DFT results

## AgBiF4 (I41/amd)
r2SCAN results
electrons per atom (filled shells, Ag 4d): 10
band centre from the valence band top (filled shells, Ag 4d): -0.51 eV
electrons per atom (filled shells, Bi 6s): 1.9
band centre from the valence band top (filled shells, Bi 6s): -8.54 eV
electrons per atom (filled shells, Bi 6p): 1.0
band centre from the valence band top (filled shells, Bi 6p): -5.31 eV

## LiHgPS4 (I-4)
r2SCAN results
energy above hull: 0.0 meV/atom
cohesive energy: 3.05 eV/atom
density: 3.68 g/cm³
formation energy with spin-orbit coupling: -0.586 eV/atom

## RbYS2 (R-3m), on the lattice of CsYS2
SCAN results
theoretical band gap: 2.74 eV
observed: RbYS2 (R-3m): band gap = 4.04 eV (doped, band edge in photoluminescence excitation)

## Fe$_{2}$CdRb$_{3}$F$_{9}$ (C2)
r2SCAN+U results
electron density of states mass: 0.53 m_e
effective density of conduction states at 300 K: 9.7e+18 per cm³
distance to the next conduction band of its spin: 1.06 eV
hole density of states mass: 37 m_e
effective density of valence states at 300 K: 5.6e+21 per cm³
distance to the next valence band of its spin: 1.79 eV

## WTiZnBa$_{3}$O$_{9}$ (P3m1)
r2SCANh results
magnetic moment: 0.00 μB per atom

## In$_{3}$AgLa$_{2}$ (P3m1), at 1.5 GPa
r2SCAN results
lowest optical phonon at the zone centre (negative if imaginary): 76.01 cm⁻¹

## In$_{3}$Pt$_{3}$Sr (P6$_{3}$/m)
r2SCAN results
absorption of a small sphere in water (400 to 700 nm): 22 μm²/μm³
absorption of a small sphere in water (700 to 1350 nm): 4.6 μm²/μm³

## SmNd$_{2}$Tl$_{3}$Se$_{6}$ (C2/m)
r2SCAN+rVV10 results
distance to the next valence band: 1.03 eV

## GaCuIr$_{4}$Ti$_{2}$ (P4/mmm)
r2SCAN results
magnetic moment: 0.00 μB per atom

## K5PaTe5 (C2/m)
r2SCAN+rVV10 results
mean Bader charge (K): 0.79 e
mean Bader charge (Pa): 1.98 e
mean Bader charge (Te): -1.18 e

## Pd$_{4}$PtSe$_{8}$ (R-3m)
MACE-MPA-0 (machine-learned potential) results
elastic constant C44: 8.29 GPa
Poisson's ratio (Hill average): 0.395

## BaCrF6 (R-3m), at 8 GPa
LDA results
volume: 11.9 Å³ per atom
observed: BaCrF6 (R-3m) at ambient pressure: volume = 13.83 Å³/atom (diffraction)